Task: estimate the DFT (r2SCAN) result for D1a MoNi4.
Answer: ρ 9.70 g/cc, decomposition energy (negative if stable) 6 meV per atom, cohesive energy 4.89 eV atom⁻¹ and D(E_F) 1.06 per eV per atom

Task: estimate the DFT-PBEsol result for antifluorite Li2Se.
Answer: lattice parameter along the a axis 5.947 Å, ρ 2.932 g/cc and mean nearest-neighbour (NN) spacing 2.575 Å
When it is measured, a = 6.005 Å (antifluorite) and the density is 2.91 g/cm³.

Q: What does rVV10 give for RuIr [P-6m2]?
A: The calculated VBM–CBM gap is 0.00 eV.

Task: estimate the PET-MAD-S 1.6 (machine-learned potential) result for CaCN2 [#166] (+1.5% (0001) biaxial strain) (remark: without LO-TO splitting).
Answer: ω_max(Γ) 1989 cm⁻¹
As measured, unstrained CaCN2 (R-3m) has a highest zone-centre phonon of 2031 cm⁻¹ (powder, IR absorption).

Task: estimate the revPBE+D3(BJ) result for NaIn2 [#227].
Answer: lowest zone-center optical phonon frequency (negative if imaginary) 12.87 cm⁻¹

Task: estimate the LAK result for rhombohedral KNbO3 [#160] (-0.75% (0001) biaxial strain).
Answer: calculated VBM–CBM gap 3.15 eV

Q: What does DFT-PBE give for Y2PtTe3 [P3m1]?
A: The formation energy from the elements is -1.23 eV atom⁻¹.

Q: What does r2SCAN+rVV10 give for K6Po2Te [#139]?
A: The ρ is 3.09 g/cc, the decomposition energy (negative if stable) is 4 meV per atom and the cohesive energy is 2.55 eV atom⁻¹.

Task: estimate the DFT (r2SCAN) result for Zr2Rh [I4/mcm].
Answer: rigidity modulus 9 GPa and elastic modulus 25 GPa

Task: estimate the DFT (r2SCAN) result for ScHf10N12 [#156].
Answer: formation energy from the elements -1.84 eV atom⁻¹

Task: estimate the DFT-PBE result for Lu3Pu2B4 [P-3m1].
Answer: ρ 12.25 g/cc, decomposition energy (negative if stable) 57 meV per atom, cohesive energy 5.31 eV atom⁻¹ and D(E_F) 0.97 per eV per atom

Q: What does DFT-PBEsol give for CsCaAuHg3 [#156]?
A: The calculated VBM–CBM gap is 0.00 eV.